CsHSe [R3m, #160] was studied in PET-OMAD-S (machine-learned potential), where its formation enthalpy equals -0.72 eV/atom. When CsHSe (Pm-3m) is measured, the formation enthalpy is -36.7 kcal/mol (298 K).
the LiPd2Ga(0001) surface [P6_3/mmc, #194] was studied in DFT (r2SCAN), where its surface energy per unit area equals 0.79 J/m^2.
SrPt2O4 [I41/a] was studied in DFT (r2SCAN), where its real part of the relative permittivity at 633 nm equals -0.24 and its imaginary dielectric function ε_2(633 nm) equals 1.0.
RbAuSe2S [C2/c, #15] was studied in r²SCAN+rVV10, where its energy separation ΔE to the next valence band equals 0.20 eV.
B1 cadmium telluride (-0.75% biaxial strain in the (110) plane) was studied in AM05, where its D(E) averaged from about 0.2 eV below to about 0.2 eV above E_F equals 0.471 states/eV per atom, its ⟨v_F⟩ equals 5.963 10⁵ m/s, its E_strain equals 0.796 meV atom⁻¹ and its average in-plane normal stress (+ tensile, − compressive) equals -0.621 GPa.
A silicon–oxygen defect pair (Si_Y–O_i) in cubic yttria [Ia-3, #206] was studied in PBE0 (remark: the host may rearrange around Si_Y–O_i(+3)), where its association energy ((Si_Y-O_i)⁺³ from Si_Y⁺² + O_i⁺¹, positive means attraction) equals 0.67 eV.
Within r²SCAN+rVV10, caesium sulfide (Cs2S) [P6_3/mmc, #194] is found to have an average volume per atom of 36.9 Å3/atom. When Cs2S (Pnma) is measured, the volume is 39.93 Å³/atom (diffraction).
Na5TbMo4O16 [I4_1/a, #88] was studied in hybrid DFT (HSE06) (remark: 4f levels left out), where its calculated smallest direct band-gap energy E_g,dir equals 5.39 eV.
Within SOGGA, TiVN [P3m1, #156] is found to have a D(E) averaged from about 0.2 eV below to about 0.2 eV above E_F of 0.415 states/eV per atom, a ⟨v_F⟩ of 2.175 10⁵ m/s, a polarization-averaged intraband plasma energy of 2.130 eV, an in-plane Drude plasma frequency of 2.022 eV, a ħω_p,c of 2.331 eV and a ⟨ρλ⟩ (orientational average) of 26.94 10⁻¹⁶ Ω m².
Within hybrid DFT (HSE06), the (101) surface of RhCo2Ni2Al5 [P4/mmm] (5.6 Å film) (remark: doubtful: it includes the strain energy of another functional's geometry) is found to have a surface energy per unit area of 2.27 J/m^2.
Within r²SCAN with HSE06's shift, amorphous Nb0.95Al0.05O2.45 (remark: a learned potential made the glass) is found to have a calculated Tauc gap energy E_T of 4.117 eV.
CuB2S4O16 [P-1, #2] (at 300 K) was studied in DFT (r2SCAN), where its frequency at 50% cumulative lattice thermal conductivity equals 58 1/cm.
Tl2CdFeF6 [Immm, #71] was studied in r²SCAN+U, where its density of states effective mass for electrons equals 0.59 m_0, its N_C (300 K) equals 1.1e+19 cm⁻³, its spacing of the two lowest conduction bands in the spin channel of the CBM equals 0.17 eV, its hole DOS mass m_dh equals 22 m_0, its effective density of states in the valence band at 300 K equals 2.6e+21 cm⁻³ and its spacing between the uppermost valence band and the next one of like spin equals 1.50 eV.
A vacancy–vacancy defect pair (V_N–V_Si) in sinoite (disilicon dinitride oxide) was studied in hybrid DFT (HSE06) (remark: v_N–v_Si(-2) can rearrange into a lower defect; v_N–v_Si can rearrange into a lower defect), where its total spin moment for q = -2 equals 1 μ_B.
Within hybrid DFT (HSE06), In2Ti2O7 [C2/m, #12] (-1% biaxial strain in the (001) plane) is found to have a lowest zone-centre optic mode frequency (negative when imaginary) of 108.7 1/cm.
Within DFT (r2SCAN), Ba2ScNbS6 [R-3m, #166] is found to have a convex hull distance ΔE_hull of 45 meV atom⁻¹, a cohesive energy E_c of 5.14 eV/atom and a ρ_calc of 4.09 g/cc.